Calculated properties

Formula	Symmetry	Case	Theory	Volume [Å³/atom]	expt.
monoclinic NbV$_{3}$Pd$_{8}$	#12	-	PBEsol	14.2	-
FrLaS2	P63/mmc	-	r²SCAN	33.7	-
monoclinic Li$_{4}$BiInO$_{6}$	#5	-	r²SCAN	10.5	-
Cs3OBr	P63/mmc	-	r²SCAN	37.9	-
orthorhombic Y$_{2}$TeSe$_{2}$	#71	-	r2SCAN+rVV10	31.6	-
(Lu$_{x}$Gd$_{1-x}$)$_{2}$O$_{3}$ (x = 0.375)	#206	random substitutional alloy	r²SCAN	15.0	-
tetragonal WSbBi	#139	under uniaxial strain of -0.8% in the [001] direction	rev-vdW-DF2	25.4	-
tetragonal GaBP$_{2}$	#115	-	LDA	15.4	-
orthorhombic KMnVS$_{3}$	#63	-	r²SCAN	21.2	-
monoclinic Sr$_{2}$ErNpN$_{4}$	#10	-	r²SCAN	16.0	-
SrCaSbI	R3m	-	LAK	38.9	-
cubic FrAlO$_{2}$	#227	-	HSE06	17.2	-
orthorhombic silicon carbide (SiC)	#24	under biaxial strain of +1% in the (001) plane	PBEsol	11.0	unstrained SiC (R3m): volume = 10.36 Å³/atom (diffraction)
triclinic YPSe$_{4}$	#2	-	r2SCAN+rVV10	27.0	-
tetragonal Ti$_{3}$RhGa$_{2}$	#123	-	r²SCAN	15.3	-
tetragonal Sc$_{4}$Pt$_{3}$Sn	#123	-	r²SCAN	18.9	-
tetragonal Li$_{3}$BiO$_{4}$	#121	-	HSE06	11.9	-
monoclinic KV$_{2}$Te$_{3}$	#11	-	r2SCAN+rVV10	29.0	-
cubic Hf$_{3}$ZrIr$_{4}$As$_{4}$	#215	-	PBEsol	18.8	-
tetragonal Zr$_{2}$RuCu	#123	-	r²SCAN	17.3	-
cubic IrRh$_{3}$	#221	-	AM05	13.5	-
trigonal Cd$_{3}$PCl$_{3}$	#164	-	r2SCAN+rVV10	25.6	volume = 25.71 Å³/atom (diffraction)
cubic SrPtGe	#198	-	r²SCAN	24.2	-
orthorhombic YGaAl$_{2}$N$_{4}$	#25	under uniaxial strain of +2.4% in the [010] direction	r2SCAN+D3(BJ)-ATM	12.2	-